Simulation summary

crystal; symmetry; system; method; remark; result; measured
Li2MgSbS4; Imma; -; r2SCAN meta-GGA; -; "optical absorption per unit volume of a small spherical particle in water between 400 and 700 nm 5.0 μm²/μm³; optical absorption per unit volume of a small spherical particle in water between 700 and 1350 nm 2.4 μm²/μm³"; -
Na₂Lu(CO₃)₂F; No. 15; -; r2SCAN meta-GGA; -; "energy above the hull (EAH) 16 meV per atom; atomisation energy per atom 5.67 eV/atom; density 4.10 g/cc"; -
Na₅Tb₄Si₄O₁₆F; No. 82; -; r2SCAN meta-GGA; -; "NLO coefficient d_powder 0.12 pm/V; maximum SHG coefficient d for parallel pump and harmonic polarizations 0.16 pm/V; Miller δ 0.015 pm/V"; -
MgInVO₄; No. 12; -; r²SCAN+U; -; "conduction-band density-of-states effective mass 5.8 m_e; conduction band effective density of states N_c at 300 K 3.5e+20 cm⁻³; ΔE to next CB (same spin) 0.26 eV; m_h* 27 m_e; DOS effective mass m*_DOS (holes) 19 m_e; effective density of states in the valence band at 300 K 2.1e+21 cm⁻³"; -
amorphous Ti67Ge33 oxide; -; -; r²SCAN+rVV10; "a learned potential made the glass; this method failed its lab check; its conductivities tend to be low"; "thermal conductivity (Allen-Feldman, 100 K) 0.443 W m⁻¹ K⁻¹; thermal conductivity (Allen-Feldman, 150 K) 0.616 W m⁻¹ K⁻¹; thermal conductivity (Allen-Feldman, 200 K) 0.740 W m⁻¹ K⁻¹; thermal conductivity (Allen-Feldman, 250 K) 0.831 W m⁻¹ K⁻¹; thermal conductivity (Allen-Feldman, 400 K) 0.987 W m⁻¹ K⁻¹; thermal conductivity (Allen-Feldman, 500 K) 1.04 W m⁻¹ K⁻¹"; -
BaPd3Au2; P6/mmm; -; r2SCAN meta-GGA; -; E_f -0.53 eV/atom; -
La₃Pd₄Zn₂; No. 12; -; r2SCAN meta-GGA; -; "zz component of the Zn electric-field-gradient tensor in its principal axis system 5.21 ×10²¹ V/m²; Zn-site field-gradient asymmetry parameter 0.59; size of the Zn NMR quadrupolar coupling C_Q 15.4 MHz; highest NQR transition frequency for Zn 4.35 MHz"; -
La₂Se₂S; No. 36; -; r²SCAN+rVV10 and r²SCAN; -; "strongest IR peak position 156 cm^-1; IR intensity of the most intense mode 371 km/mol; total infrared absorption intensity 1980 km/mol; highest polar longitudinal optical phonon frequency 310 cm^-1"; -
SrNiRhAs2; P4/nmm; -; r2SCAN meta-GGA; -; "interband part of Im ε(ω) at a photon energy of 0.5 eV 37; interband part of Im ε(ω) at a photon energy of 0.75 eV 32; interband part of Im ε(ω) at a photon energy of 1 eV 31; interband part of Im ε(ω) at a photon energy of 1.25 eV 28; interband part of Im ε(ω) at a photon energy of 1.5 eV 19; interband part of Im ε(ω) at a photon energy of 2 eV 15"; -
Na₂Se₃; No. 62; N incorporated on the Se sublattice (N_Se), site 4c at 0.38 0.25 0.2, in the growth that favours it most; r²SCAN with HSE06 band edges; further charges may be stable; "ΔE_f(q = 0) with the Fermi energy at the VBM 3.47 eV; ΔE_f(q = -1) with the Fermi energy at the VBM 4.50 eV"; -
AlPS₄; No. 23; hole transport; HSE06 with spin–orbit coupling; -; "thermoelectric power (TEP) at 300 K with doping of 1e+18 per cubic centimetre 636 μV K⁻¹; thermoelectric power (TEP) at 300 K with doping of 1e+19 per cubic centimetre 439 μV K⁻¹; thermoelectric power (TEP) at 300 K with doping of 1e+20 per cubic centimetre 247 μV K⁻¹; thermoelectric power (TEP) at 300 K with doping of 1e+21 per cubic centimetre 88 μV K⁻¹"; -
olivine MgNiSiO₄; -; at 600 K; r²SCAN+U; -; "heat-carrier mean free path (median) 16 nm; κ-weighted median phonon speed 4.2 km s⁻¹; median phonon lifetime (heat-carrying modes) 3.7 ps"; -
Ca₂AgCuP₂; No. 187; -; PBEsol+D3; -; density of electronic states g(E) within roughly 0.2 eV on either side of the Fermi level 0.152 states/eV per atom; -
wurtzite GaN; P63mc; As on N's site next to interstitial F; HSE06 hybrid DFT; "As_N–F_i can rearrange into a lower defect; the host may rearrange around As_N–F_i(+3); shallow levels aren't counted"; most positive stable charge state 3 e; -
ε-Co; No. 213; at 300 K; r2SCAN meta-GGA; -; "wavenumber below which modes carry 50% of the heat in a polycrystal with 100 nm grains 76 cm^-1; wavenumber below which modes carry 90% of the heat in a polycrystal with 100 nm grains 240 cm^-1"; -
LaYMo2C3; Cm; -; r2SCAN meta-GGA; -; E_f -0.32 eV/atom; -
La2NiPtP2; P-6m2; -; r2SCAN meta-GGA; -; "EPC constant λ 0.29; relative contribution of the three lowest phonon branches to λ 26 %; superconducting transition temperature 0.00 K; T_c (anisotropic) 0.00 K; electronic specific heat coefficient γ including electron-phonon enhancement 5.6 mJ/(K² mol of formula units); total density of states at E_F (spin up + spin down) 0.30 per eV per atom"; -
RuIrGaSi; No. 216; -; r2SCAN meta-GGA; -; "Bader partial charge averaged over Ru sites -0.49 e; Bader partial charge averaged over Ir sites -1.19 e; Bader partial charge averaged over Ga sites 0.79 e; Bader partial charge averaged over Si sites 0.88 e"; -
Na3Pu3SnSe8; R-3m; -; r²SCAN+rVV10; -; computed energy band gap 0.00 eV; -
Na₃ScCl₆; No. 146; on the lattice of Na3LuCl6; DFT (PBEsol); doubtful; hole effective mass (harmonic mean over directions) 5.180 m_e; -
Fe₂P₂O₇; No. 2; -; r²SCAN+U; -; "highest magnetic moment on any atom 3.43 μB; net magnetization 0.00 T; energy advantage of parallel spin alignment over the best alternative arrangement -3 meV per magnetic atom"; -
CsSrVBr6; P312; -; HSE06 hybrid DFT; -; computed energy band gap 2.79 eV; -
Sr₂Ta₂O₇; No. 227; electrons as charge carriers; HSE06 with spin–orbit coupling; -; "peak τ-scaled power factor σS²/τ at 300 K 7.4 ×10¹⁰ W/(m K² s); peak τ-scaled power factor σS²/τ at 600 K 16 ×10¹⁰ W/(m K² s); peak τ-scaled power factor σS²/τ at 900 K 20 ×10¹⁰ W/(m K² s)"; -
rhombohedral WS₂; -; -; r²SCAN+D3(BJ); doubtful: two programs disagree under rev-vdW-DF2; c-axis κ_lat at 300 K 3.573 W m⁻¹ K⁻¹; WS2 (P63/mmc): thermal conductivity 2.9 W/(m K) (along c, 295 K, frequency-domain thermoreflectance)
Y₅IrS₄; No. 139; -; r2SCAN meta-GGA; -; "unscreened Drude plasma frequency ħω_p 3.72 eV; lowest unscreened intraband plasma energy over electric-field directions 2.34 eV; lowest volume plasmon energy E_p 13.16 eV; plasmonic figure of merit −ε′/ε″ at 633 nm 0.28; solar absorptance of an opaque sample 46 %; daylight transmittance of a 10 nm film 61 %"; -
Cs₄BeH₆; No. 8; -; r²SCAN+rVV10 shifted to the HSE06 gap; -; "lowest photon energy with direct absorption coefficient α_dir ≥ 1 μm⁻¹ 4.05 eV; computed blueshift of the absorption onset from the bandgap 0.05 eV; lowest photon energy with direct absorption coefficient α_dir ≥ 10 μm⁻¹ 4.23 eV; linear absorption coefficient (direct transitions, 589 nm) 0.00 per μm; ideal PCE at 0.5 μm absorber thickness (direct transitions only) 0.0 %"; -
Tl₃AgU₂Te₆; No. 12; -; r²SCAN+rVV10; -; magnetic moment per atom 0.33 Bohr magnetons per atom; -
Ba₄Ta₂WO₁₂; No. 160; at 300 K; r2SCAN meta-GGA; -; "heat-carrier mean free path (median) 16 nm; κ-weighted median phonon speed 2.5 km s⁻¹; median phonon lifetime (heat-carrying modes) 6.7 ps"; -
In₇AlSb₈; No. 216; -; r2SCAN meta-GGA; -; "dE_g/dT at 300 K -0.30 meV/K; ΔE_g(ZPR) -37 meV; E_g(300 K) − E_g(static lattice) -102 meV; ΔE_g (0 K → 300 K) -65 meV; directionally averaged high-frequency permittivity 14.40"; -
YPt₂Si₂; No. 69; -; r2SCAN meta-GGA; -; "hyperbolic bandwidth 0.00 eV; mean imaginary part of the interband dielectric function from 800 to 2500 nm 28"; -
hexagonal Zr (10-11) on top of rhombohedral GeTe (11-20); -; -; r²SCAN+rVV10; this method failed a lab check: work of separation; ideal work of separation 3.36 J m⁻²; -
La₂NiP; No. 63; -; r2SCAN meta-GGA; -; r2SCAN electron-phonon resistivity at 300 K in the lowest-resistivity direction, including any SOC correction 40.22 micro-ohm cm; -